PbSn3Nb4O12F4 (P-1)
functional: r2SCAN+rVV10
cell volume per atom: 13.9 Å^3/atom

ordered Ge0.5Si0.5C (No. 187), at p = 3 GPa
functional: GFN1-xTB (tight binding)
cell volume per atom: 16.0 Å^3/atom

Cu2Al2SeS3 (No. 5)
functional: MACE-MPA-0 (machine-learned potential)
cell volume per atom: 19.6 Å^3/atom

LaFe2Ga (P63/mmc)
functional: PBEsol
cell volume per atom: 18.4 Å^3/atom

AgBr2Cl6 (No. 15)
functional: r2SCAN+rVV10
cell volume per atom: 30.9 Å^3/atom

Rb6Cu2O5 (No. 8)
functional: r2SCAN
cell volume per atom: 21.8 Å^3/atom

La4Ti5Si4O22 (No. 12)
functional: r2SCAN
cell volume per atom: 12.1 Å^3/atom

Tb12Os5C15 (No. 189)
functional: r2SCAN
cell volume per atom: 15.8 Å^3/atom

Dy2Ti2O5Se2 (No. 139)
functional: r2SCAN
cell volume per atom: 15.7 Å^3/atom

CdSn3Se4 (R-3m), R3m order with 25% unlike pairs
functional: PBEsol
cell volume per atom: 25.4 Å^3/atom

Ru4ZnGeSi3 (No. 63)
functional: r2SCAN
cell volume per atom: 12.9 Å^3/atom

Eu3Pt2 (No. 148)
functional: r2SCAN
cell volume per atom: 26.9 Å^3/atom

AlB2P2Sb (No. 156)
functional: r2SCAN
cell volume per atom: 16.8 Å^3/atom

RuZn5 (I4), no spin
functional: r2SCAN
cell volume per atom: 14.6 Å^3/atom

TiIr3 (No. 194)
functional: r2SCAN
cell volume per atom: 14.3 Å^3/atom
lab value: TiIr3 (Pm-3m): volume = 14.36 Å³/atom (diffraction)

K2SeBr2Cl4 (I4/mmm)
functional: r2SCAN+rVV10
cell volume per atom: 27.6 Å^3/atom

Fe3Ni7 (No. 12)
functional: MEAM (force field)
cell volume per atom: 11.3 Å^3/atom

Ag8Hg3AuGe4Te8S8 (No. 1)
functional: r2SCAN+rVV10
cell volume per atom: 26.2 Å^3/atom

CoAl2 (No. 225)
functional: OFR2
cell volume per atom: 14.6 Å^3/atom

Ti2NiPtGa2 (No. 187)
functional: r2SCAN
cell volume per atom: 14.5 Å^3/atom

BaZnAsF (No. 129)
functional: r2SCAN
cell volume per atom: 21.4 Å^3/atom

C12H15Cl2O4P (No. 4)
functional: r2SCAN+rVV10
cell volume per atom: 10.2 Å^3/atom

BaCdIn3 (No. 119), under uniaxial strain of +2% in the [100] direction
functional: PET-MAD-S 1.6 (machine-learned potential)
cell volume per atom: 29.6 Å^3/atom

TaSn (No. 191)
functional: r2SCAN
cell volume per atom: 23.0 Å^3/atom